{"compound": "Y4P3Bi", "space_group": "No. 65", "method": "PET-OMat-S (machine-learned potential)", "average volume per atom [Å3/atom]": 25}
{"compound": "ordered Ta0.5Nb0.5PtPd4", "space_group": "No. 12", "system": "+4.5% [100] uniaxial strain", "method": "PBEsol", "average volume per atom [Å3/atom]": 15}
{"compound": "W3C2", "space_group": "No. 167", "method": "r²SCAN", "average volume per atom [Å3/atom]": 12}
{"compound": "ordered CsNaSe0.5Te0.5", "space_group": "No. 99", "method": "PET-OMAD-S (machine-learned potential)", "average volume per atom [Å3/atom]": 36}
{"compound": "V2MgO6", "space_group": "No. 162", "experiment": "V2MgO6 (C2/m): volume 11.28 Å³/atom (diffraction)", "method": "CHGNet 0.3.0 (machine-learned potential)", "average volume per atom [Å3/atom]": 11}
{"compound": "Zr3Pd2Pt2As4", "space_group": "Fmm2", "method": "HSE06", "average volume per atom [Å3/atom]": 20}
{"compound": "HfPo", "space_group": "P63/mmc", "experiment": "volume 23.95 Å³/atom (diffraction)", "method": "HISS", "average volume per atom [Å3/atom]": 25}
{"compound": "C6H20N4Si", "space_group": "No. 2", "experiment": "volume 8.82 Å³/atom (153 K, diffraction)", "method": "r2SCAN+rVV10", "average volume per atom [Å3/atom]": 8}